1. RuSb in Pnma: r²SCAN (remark: metallic, and in good metals electrons carry most of the heat) bulk over shear modulus 2.65, longitudinal sound speed 4.88 km/s, transverse sound speed 2.45 km/s, mean sound speed 2.74 km/s, Debye temperature 309 K, minimum lattice thermal conductivity 0.78 W/(m K) [expt.: Debye temperature 212 K (calorimetric)]
2. Sr2BeGe2O7 in No. 113: r²SCAN bulk over shear modulus 1.97, longitudinal sound speed 6.09 km/s, transverse sound speed 3.35 km/s, mean sound speed 3.73 km/s, Debye temperature 468 K, minimum lattice thermal conductivity 1.3 W/(m K)
3. In3O4 in Fd-3m: r²SCAN (remark: metallic, and in good metals electrons carry most of the heat) bulk over shear modulus 4.02, longitudinal sound speed 5.27 km/s, transverse sound speed 2.28 km/s, mean sound speed 2.57 km/s, Debye temperature 316 K, minimum lattice thermal conductivity 0.93 W/(m K)
4. GdNi4B in No. 191: r²SCAN (remark: metallic, and in good metals electrons carry most of the heat) bulk over shear modulus 2.09, longitudinal sound speed 5.56 km/s, transverse sound speed 3.00 km/s, mean sound speed 3.35 km/s, Debye temperature 433 K, minimum lattice thermal conductivity 1.2 W/(m K)
5. TiIrPtGa in No. 119: r²SCAN (remark: metallic, and in good metals electrons carry most of the heat) bulk over shear modulus 2.47, longitudinal sound speed 5.02 km/s, transverse sound speed 2.57 km/s, mean sound speed 2.88 km/s, Debye temperature 351 K, minimum lattice thermal conductivity 0.95 W/(m K)
6. Sc3Zr2Al in Cmmm: r²SCAN (remark: metallic, and in good metals electrons carry most of the heat) bulk over shear modulus 1.70, longitudinal sound speed 5.57 km/s, transverse sound speed 3.20 km/s, mean sound speed 3.55 km/s, Debye temperature 375 K, minimum lattice thermal conductivity 0.84 W/(m K)
7. Ba3Pd3Sn in No. 63: r²SCAN (remark: metallic, and in good metals electrons carry most of the heat) bulk over shear modulus 3.04, longitudinal sound speed 2.98 km/s, transverse sound speed 1.43 km/s, mean sound speed 1.60 km/s, Debye temperature 155 K, minimum lattice thermal conductivity 0.34 W/(m K)
8. C18H24CuN2O12 in No. 2: r2SCAN+rVV10 bulk over shear modulus 2.93, longitudinal sound speed 4.28 km/s, transverse sound speed 2.08 km/s, mean sound speed 2.33 km/s, Debye temperature 338 K, minimum lattice thermal conductivity 1.1 W/(m K)